First-principles data

[DFT-PBEsol] ordered HfAuIn0.25Ga0.75 [P-43m], at 3 GPa: lowest zone-centre optic mode frequency (negative when imaginary) = 82.19 cm-1
[r2SCAN+rVV10 with HSE06 band edges] Bi2Te3(0001) deposited on KCl(100): band offset VBM(Bi2Te3) − VBM(KCl) = 2.07 eV, band offset CBM(Bi2Te3) − CBM(KCl) = -4.26 eV
[DFT (r2SCAN)] Ti5Ge3/SiGe(110) metal-semiconductor junction: energy per unit interface area = 0.59 J/m²
[r2SCAN with spin-orbit coupling, by independent particles and with the shift to HSE06's gap, at long wavelengths] Na3Cu3SeS2 [Cmcm], gap: HSE06, wavelength: 589, thickness: 500: index of refraction n(λ → ∞) at the independent-particle level with spin-orbit effects = 2.45, zero-frequency IPA birefringence including spin–orbit interaction = 0.478
[r2SCAN+rVV10 with HSE06 band edges] ZnIn2Se2S2 [P1], Fe-for-Zn substitution: E_ZPL (electron capture, initial charge +1) = 1.33 eV, relaxation energy E_rel (electron capture, initial charge +1) = 0.23 eV, mean phonon energy ħω for electron capture at q = +1 = 28 meV, lower bound on the Huang–Rhys factor S for electron capture in charge state +1 = 8.1, classical barrier for nonradiative electron capture in the +1 charge state = 1.30 eV, luminescence band maximum for radiative capture of an electron by the defect with charge +1 = 1.10 eV
[DFT (r2SCAN)] TaCo6Al5 [Cmmm]: bulk elastic modulus = 184 GPa
[PBEsol+U] ordered MnSe0.5Te0.5 [Cm]: calculated electronic band gap = 1.54 eV [experiment: MnSe0.5Te0.5 (alloy, P63mc): band gap 2.7 eV (film, UV-visible optical transmission)]
[vdW-DF-C09] Sr2MgS3 [P-3m1]: hole conductivity effective mass (directional harmonic mean) = 0.489 m_0
[r2SCAN+rVV10] lithium zirconium chloride (Li2ZrCl6) [P-31c]: electron occupation of the 4d subshell per zirconium atom = 2.4, electron occupation of the 3p subshell per chlorine atom = 5.5, barycentre of the filled part of the Cl 3p band referenced to the valence band edge Ev = -1.42 eV
[DFT (r2SCAN)] KH3As4O12 [P1]: ΔE_hull = 0.0 meV/atom, atomisation energy per atom = 3.99 eV/atom, density ρ = 3.67 g/cm^3
[DFT (r2SCAN)] EuRu2As2 [I4/mmm]: magnetic moment per atom = 1.38 μB/atom [experiment: saturation moment per atom 1.352 μB (polycrystal, 2 K, SQUID magnetometry in 10 kOe)]
[DFT-PBEsol] NaAlGeSe4 [I-4], on the lattice of AgAlGeSe4: average distance from each atom to its closest neighbor = 2.421 Å, avg. NN distance at the Na site (4 neighbors) = 2.702 Å
[DFT (r2SCAN)] zinc-blende gallium arsenide, N-for-As substitution neighboring a Si-for-As substitution: lowest calculated energy vs. the NN pair (charge -1, separation 5.67 Å) = 0.04 eV
[r2SCAN+U] LiCeSnBr6 [P-31c]: formation energy from the elements = -1.62 eV/atom
[r2SCAN+rVV10] SnGeTe2 [R3m]: principal component of the electric field gradient at the tin site = -6.50 ×10²¹ V/m², electric field gradient asymmetry η at the tin nucleus = 0.00, principal component of the electric field gradient at the germanium site = -1.88 ×10²¹ V/m², electric field gradient asymmetry η at the germanium nucleus = 0.00, Ge quadrupolar coupling magnitude = 8.92 MHz, maximum germanium nuclear quadrupole resonance (NQR) frequency = 1.49 MHz
[SevenNet-0 (machine-learned potential)] ZrV2NbN4 [P4/mmm] (remark: not the ground state): lowest zone-centre optic mode frequency (negative when imaginary) = -52.90 cm-1